When Cs2Cu2SnTe4 (space group Ibam) (no spin) is calculated with r2SCAN+rVV10, the volume is 34.1 Å³ per atom. We ran r2SCAN+U on Ba3HoCr4(PO4)8 (space group C2) and found that its volume is 13.0 Å³ per atom. When tetragonal Mg₃BN₃ (space group P4/mmm) is calculated with PET-MAD-S 1.6 (machine-learned potential), the volume is 10.7 Å³ per atom. When Mg3BN3 (P63/mmc) is measured, the volume is 12.46 Å³/atom (diffraction). We ran r²SCAN on VCuN (space group P4/nmm) (at 12 GPa) and found that its volume is 9.6 Å³ per atom. When tetragonal MoO₃ (space group P4̄2₁m) is calculated with r2SCAN+rVV10, the volume is 14.0 Å³ per atom. In the lab, MoO3 (Pnma) shows a volume of 12.69 Å³/atom (diffraction). When tetragonal Cd₃ZnRu₂Ti₆ (space group I4mm) is calculated with r²SCAN, the volume is 16.6 Å³ per atom. When hexagonal CuTmSi (space group P6₃/mmc) is calculated with r²SCAN, the volume is 17.7 Å³ per atom. When it is measured, the volume is 17.69 Å³/atom (diffraction). When rhombohedral AuRuBa₆ (space group R3̄) is calculated with r²SCAN, the volume is 49.6 Å³ per atom. We ran r²SCAN on rhombohedral AlSiTe₃ (space group R3̄) and found that its volume is 30.4 Å³ per atom. We ran GGA-PBEsol on tetragonal Co₂RuV (space group P4/mmm) and found that its volume is 11.4 Å³ per atom. We ran MACE-MPA-0 (machine-learned potential) on trigonal BeMgPH (space group P3m1) and found that its volume is 12.2 Å³ per atom. We ran r²SCAN on orthorhombic ZnPdIrMg (space group Pmmm) and found that its volume is 14.2 Å³ per atom. We ran r²SCAN on rhombohedral Pd₃K₃P₂ (space group R3̄m) and found that its volume is 23.7 Å³ per atom. When rhombohedral NpGaK₂Cl₆ (space group R3) is calculated with r2SCAN+rVV10, the volume is 31.8 Å³ per atom. When rhombohedral Be₂SrRb₂H₈ (space group R3̄m) is calculated with r2SCAN+rVV10, the volume is 13.3 Å³ per atom. We ran r²SCAN on orthorhombic ZnPd₈Sb₂ (space group Immm) and found that its volume is 16.3 Å³ per atom. We ran r²SCAN on L12 PdNi₃ and found that its volume is 11.7 Å³ per atom. We ran r²SCAN on orthorhombic Pu₂HgLiO₈ (space group Cmmm) and found that its volume is 13.8 Å³ per atom. When monoclinic MnZnSnCuSe₄ (space group C2) is calculated with HSE, the volume is 25.5 Å³ per atom. We ran r2SCAN+rVV10 on NdPtGa3 (space group I-4m2) and found that its volume is 18.7 Å³ per atom. We ran GGA-PBEsol on hexagonal SnAg₂Ba₂As (space group P6̄m2) and found that its volume is 29.2 Å³ per atom. We ran LDA on Ca4Au3Sb (space group I4/mmm) and found that its volume is 22.9 Å³ per atom. We ran r2SCAN+rVV10 on monoclinic BiY₄PSe₂ (space group P2/m) and found that its volume is 25.3 Å³ per atom. When tetragonal ScBa₂O₃F (space group P4/nmm) (-2.4% [001] uniaxial strain) is calculated with r2SCAN+SOC, the volume is 16.6 Å³ per atom.